Calculated properties

Calculations on DyOs₂Si₂ (space group I4/mmm) with r²SCAN yield an incompressibility of 180 GPa.
Calculations on GdBiO3 (space group Cm) with GGA-PBEsol yield an incompressibility of 60 GPa.
Calculations on EuRh2As2 (space group I4/mmm) with r²SCAN yield an incompressibility of 85 GPa.
Calculations on Mg2Rh4GaGe (space group P4/mmm) with r²SCAN yield an incompressibility of 179 GPa.
With GGA-PBEsol, we obtain for CoFe₈Pt₃ (space group P2/m) an incompressibility of 192 GPa.
With DFT-LDA, we obtain for AgAlSiS₄ (space group I4̄) an incompressibility of 47 GPa.
With r²SCAN, we obtain for YRhPdIn (space group F4̄3m) an incompressibility of 126 GPa.
With HSE, we obtain for Zr2OsSi2 (space group C2/m) an incompressibility of 183 GPa.
Calculations on La4Ag2N (space group C2/m) with r²SCAN yield an incompressibility of 54 GPa.
Calculations on Ba₆PtCu (space group R3̄) with r²SCAN yield an incompressibility of 13 GPa.
Calculations on Ti₂TaAl₃ (space group Pmmm) with HSE yield an incompressibility of 136 GPa.
Calculations on HfTiRuCo (space group P4mm) with PET-OMat-S (machine-learned potential) yield an incompressibility of 167 GPa.
With r²SCAN, we obtain for MnAu2Sn6 (space group Immm) an incompressibility of 66 GPa.
Calculations on MgSn2As2 (space group R-3m) with r²SCAN+rVV10 yield an incompressibility of 55 GPa.
With BEEF-vdW, we obtain for sylvanite AgAuTe₄ an incompressibility of 26 GPa. Experiment gives it a bulk modulus of 41.1 GPa (low-pressure monoclinic P2/c, single crystal, 300 K, high-pressure XRD).
With r²SCAN+rVV10, we obtain for La4PTe2Se (space group P2/m) an incompressibility of 67 GPa.
Calculations on Y₃HfZn₁₀ (space group Immm) with r²SCAN yield an incompressibility of 86 GPa.
Calculations on ScAgGa (space group Imm2) with HSE yield an incompressibility of 90 GPa.
With r²SCAN, we obtain for β-PtO2 (space group Pnnm) an incompressibility of 237 GPa. Experiment gives PtO2 (Pa-3) a bulk modulus of 314 GPa.
Calculations on NaBa₄Be₂Zr₂B₆O₁₈ICl₂ (space group P4₂nm) with GGA-PBEsol yield an incompressibility of 55 GPa.
Calculations on Zr₂TiN₃ (space group I4/mmm) with r²SCAN yield an incompressibility of 262 GPa.
With r²SCAN, we obtain for BaUTiO₆ (space group P2₁/c) an incompressibility of 77 GPa.
With PET-OMat-S+D3(BJ) (machine-learned potential), we obtain for YScInN₃ (space group Imm2) an incompressibility of 172 GPa.
With GGA-PBEsol, we obtain for CsRbHg₂Bi₂ (space group P4mm) an incompressibility of 15 GPa.